compound, space group, system, method, result, experiment
ordered Ga0.5Al0.5Sb, P-4m2, -, PET-OMAD-S (machine-learned potential), lowest zone-center optical phonon frequency (negative if imaginary) 59.84 cm-1; average linear thermal expansion coefficient at 300 K 5.757 ppm/°C; thermodynamic Grüneisen parameter γ_th at 300 K 0.621; constant-pressure heat capacity at 300 K 46.74 J/(mol K); entropy (298.15 K) 72.20 J/(mol K), -
CuAu-ordered GaAs0.5P0.5, P-4m2, -, DFT (PBEsol), lowest zone-center optical phonon frequency (negative if imaginary) 83.98 cm-1; average linear thermal expansion coefficient at 300 K 5.519 ppm/°C; in-plane (⊥ c) coefficient of linear thermal expansion at 300 K 5.400 ppm/°C; linear thermal expansivity along c at 300 K 5.758 ppm/°C; thermodynamic Grüneisen parameter γ_th at 300 K 0.722; constant-pressure heat capacity at 300 K 45.32 J/(mol K), "GaAs0.5P0.5 (alloy, F-43m): linear thermal expansion coefficient = 5.91 10⁻⁶/K (lattice constant measurements)"
D022 Al3Ti, -, -, DFT (PBEsol), lowest zone-center optical phonon frequency (negative if imaginary) 202.6 cm-1; average linear thermal expansion coefficient at 300 K 10.55 ppm/°C; in-plane (⊥ c) coefficient of linear thermal expansion at 300 K 10.59 ppm/°C; linear thermal expansivity along c at 300 K 10.46 ppm/°C; thermodynamic Grüneisen parameter γ_th at 300 K 1.493; constant-pressure heat capacity at 300 K 89.92 J/(mol K), "linear thermal expansion coefficient = 13.5 10⁻⁶/K, linear thermal expansion coefficient = 10.65 10⁻⁶/K (293 to 1143 K), linear thermal expansion coefficient = 14 10⁻⁶/K, heat capacity = 98.38 J/(mol K) (298 K)"
In3P2Sb, I-4m2, -, DFT (PBEsol), lowest zone-center optical phonon frequency (negative if imaginary) 38.97 cm-1; average linear thermal expansion coefficient at 300 K 4.766 ppm/°C; thermodynamic Grüneisen parameter γ_th at 300 K 0.593; constant-pressure heat capacity at 300 K 139.86 J/(mol K); entropy (298.15 K) 219.60 J/(mol K), -
cubic Li2S, -, at 15 GPa, DFT (PBE), lowest zone-center optical phonon frequency (negative if imaginary) 469.3 cm-1; average linear thermal expansion coefficient at 300 K 8.584 ppm/°C; thermodynamic Grüneisen parameter γ_th at 300 K 0.967; constant-pressure heat capacity at 300 K 55.92 J/(mol K); entropy (298.15 K) 45.63 J/(mol K), Li2S (Fm-3m) at ambient pressure: standard entropy = 61 J/(mol K) (298 K)
RuSe2, Pnnm, -, PET-OMAD-S (machine-learned potential), lowest zone-center optical phonon frequency (negative if imaginary) 119.9 cm-1; average linear thermal expansion coefficient at 300 K 8.431 ppm/°C; thermodynamic Grüneisen parameter γ_th at 300 K 1.586; constant-pressure heat capacity at 300 K 69.99 J/(mol K); entropy (298.15 K) 85.50 J/(mol K), "RuSe2 (Pa-3): linear thermal expansion coefficient = 8.87 10⁻⁶/K (powder, 298 K, X-ray diffraction), standard entropy = 80.07 J/(mol K) (298.15 K, adiabatic calorimetry from 5 K); RuSe2 (pyrite type, Pa-3): heat capacity = 72.2 J/(mol K) (298 K)"
C2Cs2Pd, P-3m1, -, DFT (PBEsol), lowest zone-center optical phonon frequency (negative if imaginary) 26.11 cm-1; in-plane (⊥ c) coefficient of linear thermal expansion at 300 K 36.02 ppm/°C; linear thermal expansivity along c at 300 K -8.938 ppm/°C; constant-pressure heat capacity at 300 K 108.30 J/(mol K); entropy (298.15 K) 201.75 J/(mol K), -
zvyagintsevite (PbPd3), -, -, DFT (PBEsol), lowest zone-center optical phonon frequency (negative if imaginary) 97.02 cm-1; average linear thermal expansion coefficient at 300 K 12.90 ppm/°C; thermodynamic Grüneisen parameter γ_th at 300 K 2.539; constant-pressure heat capacity at 300 K 100.28 J/(mol K); entropy (298.15 K) 162.60 J/(mol K), -
Li2AgAl, F-43m, -, PET-OMAD-S (machine-learned potential), lowest zone-center optical phonon frequency (negative if imaginary) 180.1 cm-1; average linear thermal expansion coefficient at 300 K 22.27 ppm/°C; thermodynamic Grüneisen parameter γ_th at 300 K 1.455; constant-pressure heat capacity at 300 K 90.44 J/(mol K); entropy (298.15 K) 108.60 J/(mol K), -
orthorhombic CaCl2, Pnnm, -, DFT (PBEsol), lowest zone-center optical phonon frequency (negative if imaginary) 39.20 cm-1; thermodynamic Grüneisen parameter γ_th at 300 K 1.101; constant-pressure heat capacity at 300 K 72.66 J/(mol K); entropy (298.15 K) 111.72 J/(mol K), "heat capacity = 72.63 J/(mol K) (298 K), standard entropy = 108.4 J/(mol K) (298 K)"
Ga3NP2, I-4m2, -, DFT (PBEsol), lowest zone-center optical phonon frequency (negative if imaginary) 90.14 cm-1; average linear thermal expansion coefficient at 300 K 5.673 ppm/°C; thermodynamic Grüneisen parameter γ_th at 300 K 0.857; constant-pressure heat capacity at 300 K 127.02 J/(mol K); entropy (298.15 K) 144.24 J/(mol K), -
AlLi2Rh, F-43m, -, PET-OMAD-S (machine-learned potential), lowest zone-center optical phonon frequency (negative if imaginary) 234.5 cm-1; average linear thermal expansion coefficient at 300 K 13.60 ppm/°C; thermodynamic Grüneisen parameter γ_th at 300 K 1.290; constant-pressure heat capacity at 300 K 85.44 J/(mol K); entropy (298.15 K) 91.92 J/(mol K), -
AuCu3-type YSn3, Pm-3m, -, DFT (PBEsol), lowest zone-center optical phonon frequency (negative if imaginary) 76.70 cm-1; average linear thermal expansion coefficient at 300 K 18.72 ppm/°C; thermodynamic Grüneisen parameter γ_th at 300 K 2.225; constant-pressure heat capacity at 300 K 103.28 J/(mol K); entropy (298.15 K) 192.68 J/(mol K), -
AgAl3, Pm-3m, -, PET-OMAD-S (machine-learned potential), lowest zone-center optical phonon frequency (negative if imaginary) 114.0 cm-1; average linear thermal expansion coefficient at 300 K 19.13 ppm/°C; thermodynamic Grüneisen parameter γ_th at 300 K 2.188; constant-pressure heat capacity at 300 K 97.36 J/(mol K); entropy (298.15 K) 137.60 J/(mol K), -
cubic KO3Ta, -, at 6 GPa, DFT (PBEsol), lowest zone-center optical phonon frequency (negative if imaginary) 119.3 cm-1; average linear thermal expansion coefficient at 300 K 3.652 ppm/°C; thermodynamic Grüneisen parameter γ_th at 300 K 0.944; constant-pressure heat capacity at 300 K 99.90 J/(mol K); entropy (298.15 K) 106.20 J/(mol K), "KO3Ta (Pm-3m) at ambient pressure: linear thermal expansion coefficient = 6.8 10⁻⁶/K (single crystal), heat capacity = 100 J/(mol K) (powder, 303.15 K, differential scanning calorimetry); KO3Ta (cubic perovskite, Pm-3m) at ambient pressure: Grüneisen parameter = 1.4 (298 K)"
AgGaTe2, I-42d, -, DFT (PBEsol), lowest zone-center optical phonon frequency (negative if imaginary) 31.33 cm-1; average linear thermal expansion coefficient at 300 K 6.532 ppm/°C; thermodynamic Grüneisen parameter γ_th at 300 K 0.715; constant-pressure heat capacity at 300 K 96.96 J/(mol K); entropy (298.15 K) 177.40 J/(mol K), "linear thermal expansion coefficient = 4.2 10⁻⁶/K, standard entropy = 186.8 J/(mol K) (298 K, EMF)"
AgNi2Sn, Fm-3m, -, DFT (PBEsol), lowest zone-center optical phonon frequency (negative if imaginary) 150.5 cm-1; average linear thermal expansion coefficient at 300 K 14.70 ppm/°C; thermodynamic Grüneisen parameter γ_th at 300 K 2.447; constant-pressure heat capacity at 300 K 100.16 J/(mol K); entropy (298.15 K) 150.60 J/(mol K), -
WC-type TaC, P-6m2, -, PET-OMAD-S (machine-learned potential), lowest zone-center optical phonon frequency (negative if imaginary) 445.1 cm-1; average linear thermal expansion coefficient at 300 K 6.613 ppm/°C; in-plane (⊥ c) coefficient of linear thermal expansion at 300 K 5.674 ppm/°C; linear thermal expansivity along c at 300 K 8.491 ppm/°C; thermodynamic Grüneisen parameter γ_th at 300 K 1.826; constant-pressure heat capacity at 300 K 39.94 J/(mol K), "TaC (B1 (NaCl), Fm-3m): linear thermal expansion coefficient = 6.3 10⁻⁶/K (MC_x); TaC (Fm-3m): linear thermal expansion coefficient = 6.67 10⁻⁶/K (298 to 1273 K), heat capacity = 8.76 cal/(mol K) (298.15 K, low-temperature calorimetry); TaC (face-centred cubic, Fm-3m): linear thermal expansion coefficient = 6.61 10⁻⁶/K"
Au2Lu, I4/mmm, -, PET-OMAD-S (machine-learned potential), lowest zone-center optical phonon frequency (negative if imaginary) 81.58 cm-1; average linear thermal expansion coefficient at 300 K 15.08 ppm/°C; in-plane (⊥ c) coefficient of linear thermal expansion at 300 K 15.38 ppm/°C; linear thermal expansivity along c at 300 K 14.49 ppm/°C; thermodynamic Grüneisen parameter γ_th at 300 K 2.329; constant-pressure heat capacity at 300 K 76.05 J/(mol K), -
β-Li3Sb, -, -, PET-OMAD-S (machine-learned potential), lowest zone-center optical phonon frequency (negative if imaginary) 175.2 cm-1; average linear thermal expansion coefficient at 300 K 35.48 ppm/°C; thermodynamic Grüneisen parameter γ_th at 300 K 1.629; constant-pressure heat capacity at 300 K 92.44 J/(mol K); entropy (298.15 K) 110.24 J/(mol K), -
ordered InP0.5Sb0.5, R3m, -, PET-OMAD-S (machine-learned potential), lowest zone-center optical phonon frequency (negative if imaginary) 39.94 cm-1; average linear thermal expansion coefficient at 300 K 7.425 ppm/°C; thermodynamic Grüneisen parameter γ_th at 300 K 0.843; constant-pressure heat capacity at 300 K 47.38 J/(mol K); entropy (298.15 K) 77.52 J/(mol K), -
SrZn2As2, P-3m1, -, DFT (PBEsol), lowest zone-center optical phonon frequency (negative if imaginary) 58.57 cm-1; average linear thermal expansion coefficient at 300 K 14.06 ppm/°C; in-plane (⊥ c) coefficient of linear thermal expansion at 300 K 12.37 ppm/°C; linear thermal expansivity along c at 300 K 17.45 ppm/°C; thermodynamic Grüneisen parameter γ_th at 300 K 1.418; constant-pressure heat capacity at 300 K 121.90 J/(mol K), -
Heusler YAu2In, Fm-3m, -, PET-OMAD-S (machine-learned potential), lowest zone-center optical phonon frequency (negative if imaginary) 69.06 cm-1; average linear thermal expansion coefficient at 300 K 17.00 ppm/°C; thermodynamic Grüneisen parameter γ_th at 300 K 2.557; constant-pressure heat capacity at 300 K 101.64 J/(mol K); entropy (298.15 K) 196.76 J/(mol K), -
ordered Si0.5Ge0.5, Imm2, -, DFT (PBEsol), lowest zone-center optical phonon frequency (negative if imaginary) 93.92 cm-1; average linear thermal expansion coefficient at 300 K 3.747 ppm/°C; thermodynamic Grüneisen parameter γ_th at 300 K 0.518; constant-pressure heat capacity at 300 K 21.70 J/(mol K); entropy (298.15 K) 26.46 J/(mol K), -
ThCr2Si2-type Co2Si2Sr, -, -, PET-OMAD-S (machine-learned potential), lowest zone-center optical phonon frequency (negative if imaginary) 163.3 cm-1; average linear thermal expansion coefficient at 300 K 10.49 ppm/°C; thermodynamic Grüneisen parameter γ_th at 300 K 1.104; constant-pressure heat capacity at 300 K 110.40 J/(mol K); entropy (298.15 K) 125.45 J/(mol K), -
Hf2NbC2N, I4mm, -, PET-OMAD-S (machine-learned potential), lowest zone-center optical phonon frequency (negative if imaginary) 123.0 cm-1; average linear thermal expansion coefficient at 300 K 6.817 ppm/°C; thermodynamic Grüneisen parameter γ_th at 300 K 1.876; constant-pressure heat capacity at 300 K 115.20 J/(mol K); entropy (298.15 K) 122.52 J/(mol K), -
anatase O2Ti, I4_1/amd, at 5 GPa, PET-OMAD-S (machine-learned potential), lowest zone-center optical phonon frequency (negative if imaginary) 140.2 cm-1; average linear thermal expansion coefficient at 300 K 1.503 ppm/°C; thermodynamic Grüneisen parameter γ_th at 300 K 0.297; constant-pressure heat capacity at 300 K 55.29 J/(mol K); entropy (298.15 K) 51.18 J/(mol K), "O2Ti (anatase, I41/amd) at ambient pressure: linear thermal expansion coefficient = 10.2 10⁻⁶/K (polycrystal), heat capacity = 55.3 J/(mol K) (298.15 K), standard entropy = 50 J/(mol K) (298.15 K); O2Ti (rutile, P42/mnm) at ambient pressure: Grüneisen parameter = 1.72 (298 K, thermal, from Hill average bulk modulus, ultrasonic pulse)"
chromatite (CaCrO4), -, -, PET-OMAD-S (machine-learned potential), lowest zone-center optical phonon frequency (negative if imaginary) 56.46 cm-1; average linear thermal expansion coefficient at 300 K 8.989 ppm/°C; in-plane (⊥ c) coefficient of linear thermal expansion at 300 K 5.065 ppm/°C; linear thermal expansivity along c at 300 K 16.84 ppm/°C; thermodynamic Grüneisen parameter γ_th at 300 K 0.874; constant-pressure heat capacity at 300 K 111.48 J/(mol K), "linear thermal expansion coefficient = 20.6 10⁻⁶/K (powder, along c, 298 to 848 K, variable-temperature X-ray diffraction)"
AlAs3In2, Imm2, -, DFT (PBEsol), lowest zone-center optical phonon frequency (negative if imaginary) 50.45 cm-1; average linear thermal expansion coefficient at 300 K 4.758 ppm/°C; thermodynamic Grüneisen parameter γ_th at 300 K 0.592; constant-pressure heat capacity at 300 K 139.80 J/(mol K); entropy (298.15 K) 212.04 J/(mol K), -
In3GaN4, P-4m2, -, PET-OMAD-S (machine-learned potential), lowest zone-center optical phonon frequency (negative if imaginary) 87.56 cm-1; average linear thermal expansion coefficient at 300 K 4.350 ppm/°C; thermodynamic Grüneisen parameter γ_th at 300 K 0.823; constant-pressure heat capacity at 300 K 154.96 J/(mol K); entropy (298.15 K) 173.44 J/(mol K), -
half-Heusler MgNiSb, F-43m, -, DFT (PBEsol), lowest zone-center optical phonon frequency (negative if imaginary) 178.0 cm-1; average linear thermal expansion coefficient at 300 K 13.16 ppm/°C; thermodynamic Grüneisen parameter γ_th at 300 K 1.697; constant-pressure heat capacity at 300 K 72.30 J/(mol K); entropy (298.15 K) 95.04 J/(mol K), -
Pt5AlP, P4/mmm, -, PET-OMAD-S (machine-learned potential), lowest zone-center optical phonon frequency (negative if imaginary) 66.66 cm-1; average linear thermal expansion coefficient at 300 K 10.40 ppm/°C; thermodynamic Grüneisen parameter γ_th at 300 K 2.726; constant-pressure heat capacity at 300 K 168.28 J/(mol K); entropy (298.15 K) 249.90 J/(mol K), -